Crystal, Symmetry, Functional, Remark, Result, expt.
Sc2TiZnN, P4/mmm, r2SCAN meta-GGA, -, energy above the ground-state hull 40 meV/atom; atomization energy per atom 4.83 eV/atom; total density of states (TDOS) at E_F 0.43 per eV per atom; γ_band 5.00 mJ/(mol K²); mass density 4.60 g/cc, -
Yb5Co4Si14, P2_1/c, r2SCAN meta-GGA, -, energy above the ground-state hull 29 meV/atom; atomization energy per atom 4.63 eV/atom; total density of states (TDOS) at E_F 0.73 per eV per atom; γ_band 39.8 mJ/(mol K²); mass density 6.77 g/cc; formation energy per atom including spin-orbit coupling -0.548 eV/atom, -
InGaAl2N4, Cm, r2SCAN meta-GGA, -, lowest optical phonon frequency at Γ (imaginary shown as negative) 127.6 1/cm; average linear thermal expansion coefficient at room temperature 3.255 10⁻⁶/K; mode-averaged Grüneisen parameter at room temperature 0.767; isobaric heat capacity at room temperature 135.84 J/(mol K); entropy at 298.15 K 117.52 J/(mol K), -
Mg4PdAu5, C2/m, r2SCAN meta-GGA, -, energy above the ground-state hull 30 meV/atom; atomization energy per atom 3.36 eV/atom; total density of states (TDOS) at E_F 0.29 per eV per atom; γ_band 6.9 mJ/(mol K²); mass density 11.58 g/cc; formation energy per atom including spin-orbit coupling -0.558 eV/atom, -
La4ThP5, I4/m, r²SCAN+rVV10, -, energy above the ground-state hull 3 meV/atom; atomization energy per atom 5.93 eV/atom; total density of states (TDOS) at E_F 0.22 per eV per atom; γ_band 5.3 mJ/(mol K²); mass density 5.79 g/cc; formation energy per atom including spin-orbit coupling -1.830 eV/atom, -
ordered AgIn0.5Al0.5, Pmm2, r2SCAN meta-GGA, -, energy above the ground-state hull 78 meV/atom; atomization energy per atom 2.91 eV/atom; total density of states (TDOS) at E_F 0.25 per eV per atom; γ_band 1.20 mJ/(mol K²); mass density 8.04 g/cc, -
marcasite-type NiSe2, -, PBEsol+DMFT, -, electronic specific-heat coefficient γ 5.208 mJ/(mol K²), NiSe2 (Pa-3): Sommerfeld coefficient 8.49 mJ/(mol K²) (by heat capacity)
Ba2Mg3In5, P-4m2, r2SCAN meta-GGA, -, energy above the ground-state hull 0.0 meV/atom; atomization energy per atom 2.58 eV/atom; total density of states (TDOS) at E_F 0.39 per eV per atom; γ_band 9.3 mJ/(mol K²); mass density 5.15 g/cc, -
amorphous C57H43 at 2.481 g/cm³, -, r²SCAN+rVV10, a learned potential made the glass; the glass is under strong stress, S_vib at room temperature 0.370 k_B per atom; ZPE 247 meV/atom, -
BiSb2Te3, P-3m1, r²SCAN+rVV10, -, energy above the ground-state hull 8 meV/atom; atomization energy per atom 2.77 eV/atom; total density of states (TDOS) at E_F 0.02 per eV per atom; γ_band 0.30 mJ/(mol K²); mass density 6.95 g/cc; formation energy per atom including spin-orbit coupling -0.129 eV/atom, -
InSnMoO6, P4_2nm, r²SCAN+U, -, C_V at 50 K 20.7 J/(mol K); C_V at 100 K 64.8 J/(mol K); C_V at 200 K 131.4 J/(mol K); C_V at 298 K 169.2 J/(mol K); C_V at 600 K 207.0 J/(mol K); C_V at 1000 K 217.8 J/(mol K), -
Ba3SSe2, P-3m1, r2SCAN meta-GGA, -, entropy at 298.15 K 261.96 J/(mol K), -